Q: What does r²SCAN give for Zr2CSb (space group P63/mmc)?
A: The ωp is 4.8 eV, the rms Fermi velocity is 0.57 ×10⁶ m/s, the D(EF) including both spins is 0.49 per eV per atom, the electron-phonon interaction constant λel-ph is 0.58, the transport electron-phonon coupling constant is 0.59 and the phonon energy ħω where cumulative λtr(ω) reaches λtr/2 is 18 meV.

Task: estimate the r²SCAN result for BaCaGe (space group #62).
Answer: average on-site IFC (Ba) 45 N/m, average on-site IFC (Ca) 60 N/m and average on-site IFC (Ge) 57 N/m

Task: estimate the vdW-DF-cx result for AsBaSr (space group #160).
Answer: maximum atomic magnetic moment μ_max 0.06 μB, saturation magnetisation μ_0M_s 0.08 T and magnitude of the spin polarization at the Fermi level 55 %

Task: estimate the r²SCAN result for Fe₀.₇₃B₀.₁₈Ni₀.₀₉ amorphous alloy (remark: a learned potential made the glass).
Answer: ρ 7.472 g/cc, average coordination number 12.27, average nearest-neighbor bond length 2.480 angstrom and E_form 0.026 eV/atom

Q: What does HSE06 give for the W-Al pair (W_{Hf}–Al_{Hf}) in HfO₄Zr (space group #7) (ordered alloy)?
A: The E_bind (positive means attraction) for (Al_{Hf}-W_{Hf}) (q = +2) from Al_{Hf} (q = 0) + W_{Hf} (q = +2) is 0.47 eV, the E_bind (positive means attraction) for (Al_{Hf}-W_{Hf}) (q = +1) from Al_{Hf} (q = -1) + W_{Hf} (q = +2) is 0.75 eV, the E_bind (positive means attraction) for (Al_{Hf}-W_{Hf}) (q = 0) from Al_{Hf} (q = -1) + W_{Hf} (q = +1) is 0.46 eV, the E_bind (positive means attraction) for (Al_{Hf}-W_{Hf}) (q = -1) from Al_{Hf} (q = -1) + W_{Hf} (q = 0) is 0.05 eV and the E_bind (positive means attraction) for (Al_{Hf}-W_{Hf}) (q = -2) from Al_{Hf} (q = -1) + W_{Hf} (q = -1) is 0.09 eV.

Q: What does r²SCAN give for a (101̄7) slab of B₂EuO₄ (space group #148)?
A: The E_surf is 0.49 J/m^2.

Task: estimate the r²SCAN result for Nb₃S (space group #121).
Answer: bulk modulus K 198 GPa

Task: estimate the r²SCAN+rVV10 result for C₉H₅F₃Hg (space group #19).
Answer: formation energy per atom -0.19 eV/atom

Task: estimate the r²SCAN result for CoIrMnV (space group #47).
Answer: EFG tensor eigenvalue Vzz for Co 2.21 ×10²¹ V/m², EFG asymmetry parameter η at the Co site 0.32, magnitude of the Co quadrupole coupling constant 22.5 MHz and highest ν_NQR(Co) 4.77 MHz

Q: What does r²SCAN give for Hf3TiIn2C2 (space group P3m1)?
A: The V/N is 17.0 Å^3/atom.

Task: estimate the HSE06 + spin-orbit coupling result for p-type conduction in O₅SrTeZn (space group #15).
Answer: thermoelectric power at 300 K and a carrier density of 1e+18 cm⁻³ 732 uV/K, thermoelectric power at 300 K and a carrier density of 1e+19 cm⁻³ 534 uV/K, thermoelectric power at 300 K and a carrier density of 1e+20 cm⁻³ 338 uV/K and thermoelectric power at 300 K and a carrier density of 1e+21 cm⁻³ 157 uV/K

Q: What does LDA give for Al₂S₂Te (space group #109) (same cell size and shape as Ga₂S₂Te)?
A: The calculated Eg^dir is 2.548 eV.

Task: estimate the r²SCAN result for SrAl2Si2 (space group Pnma).
Answer: EFG tensor eigenvalue Vzz for Sr -2.35 ×10²¹ V/m², EFG asymmetry parameter η at the Sr site 0.68, magnitude of the Sr quadrupole coupling constant 17.3 MHz and highest ν_NQR(Sr) 2.78 MHz

Task: estimate the r²SCAN result for Ga₇La₂Ni (space group #109).
Answer: unscreened Drude plasma energy 3.57 eV, minimum unscreened plasma energy over polarizations 3.38 eV, lowest plasmon energy ħω_pl 13.65 eV, fraction of incident sunlight absorbed by an opaque specimen 38 %, visible transmittance T_vis at a film thickness of 10 nm 18 % and width of the hyperbolic region 0.00 eV

Q: What does r²SCAN give for LaZn (space group #63)?
A: The net magnetic moment μ is 0.13 Bohr magnetons per atom.

Task: estimate the r²SCAN + spin-orbit coupling result for Ni4Pt3 (space group R3).
Answer: μ_orb of Pt (spins ∥ a) 0.089 μB

Q: What does r²SCAN give for Ba2LuNbO6 (space group Fm-3m)?
A: The bulk modulus K is 154 GPa.

Task: estimate the r²SCAN result for F₇LaTi (space group #4).
Answer: self-trapping energy of the electron polaron 1.38 eV, self-trapped electron level depth 2.85 eV and self-trapping energy EST of an electron polaron on a metal or metalloid atom 1.38 eV

Task: estimate the r²SCAN result for Cd₃Zr₅ (space group #123).
Answer: saturation magnetisation μ_0M_s 0.038 T and spin polarization at the Fermi level -2 %

Task: estimate the r²SCAN result for In₂SeTe₂ (space group #9).
Answer: refractive index nb (E ∥ b) 2.804, refractive index for light polarized at θ = 44° from z and φ = 0° from x 2.835 and refractive index for light polarized at θ = 46° from z and φ = 180° from x 2.888

Task: estimate the r²SCAN+rVV10 result for SrCaCuSb2 (space group Cmc21).
Answer: imaginary part of the dielectric constant due to interband transitions at 3 eV 11 and imaginary part of the dielectric constant due to interband transitions at 5 eV 7.4

Q: What does r²SCAN give for In₆LaRh₄ (space group #121)?
A: The color coordinate L* is 77, the CIELAB a* is 2, the CIELAB b* is 6 and the chroma C* is 6.

Task: estimate the r²SCAN+U result for Mn₃O₂₄P₆Te₂Ti (space group #146).
Answer: electron band mass 12.00 m_e

Q: What does DD-RSH-CAM give for interstitial O (Oᵢ) in Bi₁₀O₂₄Se₃ (space group #5)?
A: The (+1/0) donor level above the valence band is 1.72 eV, the donor ionization energy (+1/0) is 3.10 eV, the (0/-2) transition level above the valence band is 2.30 eV and the (0/-2) transition level below the conduction band is 2.52 eV.

Task: estimate the r²SCAN + spin-orbit coupling result for Au₂SSe (space group #8) (remark: The undoped crystal's own electrons and holes change the coefficient by 10 μV/K or more up to 10¹⁸ per cm³ at 300 K, up to 10¹⁹ at 600 K and up to 10²⁰ at 900 K, and the second set's often at heavier doping and lower temperature too. Those values, of which some even have their sign reversed, hang on the gap, and on giving electrons and holes the same relaxation time. r2SCAN usually makes a gap too narrow. HSE06 gives these bands a gap of 0.55 eV).
Answer: thermoelectric power of the undoped crystal at 300 K -191 uV/K, thermoelectric power of the undoped crystal at 600 K -119 uV/K and thermoelectric power of the undoped crystal at 900 K -93 uV/K

Task: estimate the HSE06 result for Ba₃Sb₄ (space group #43).
Answer: calculated Eg^dir 0.98 eV, calculated band gap including spin-orbit coupling 0.72 eV and calculated direct band gap with SOC 0.87 eV

Task: estimate the HSE06 result for Cl on O's site in ZrTiO4 (space group P2/c) (site 4g at 0.24 0.08 0.59) (remark: further charges may be stable).
Answer: (+1/0) donor level above the valence band 3.98 eV and donor ionization energy (+1/0) 0.76 eV

Q: What does r²SCAN+U give for monoclinic perovskite BiMnO₃ (space group #15)?
A: The Bi 6s orbital occupancy per atom is 1.8, the occupied Bi 6s band center relative to the valence band maximum is -9.45 eV, the Bi 6p orbital occupancy per atom is 1.3, the occupied Bi 6p band center relative to the valence band maximum is -4.67 eV, the Mn 3d orbital occupancy per atom is 4.9 and the occupied Mn 3d band center relative to the valence band maximum is -4.22 eV.

Q: What does r²SCAN shifted to the HSE06 gap give for BeLiP (space group #129)?
A: The ordinary refractive index at 589 nm is 3.06 and the nc(589 nm) is 2.90.

Task: estimate the r²SCAN result for AgAu₂Ca₃Tl₃ (space group #189) (+3% isotropic strain within the (0001) plane).
Answer: mean biaxial stress (tension positive) 2.287 GPa

Q: What does r²SCAN+U and HSE06 give for CoF2 (space group P42/mnm)?
A: The static εr is 5.8.
As measured, it has a static permittivity of 4.91 (rutile, single crystal, along c, 300 K, infrared reflectivity).

Q: What does r²SCAN+rVV10 give for BiCaSe₄Y (space group #10)?
A: The u_rms(Bi) along a at 298 K is 0.101 angstrom, the b-axis RMS displacement of Bi at 298 K is 0.098 angstrom, the 298 K rms displacement ⟨u_c²⟩^(1/2) of bismuth atoms is 0.107 angstrom, the u_rms(Se) along a at 298 K is 0.098 angstrom, the b-axis RMS displacement of Se at 298 K is 0.095 angstrom and the 298 K rms displacement ⟨u_c²⟩^(1/2) of selenium atoms is 0.099 angstrom.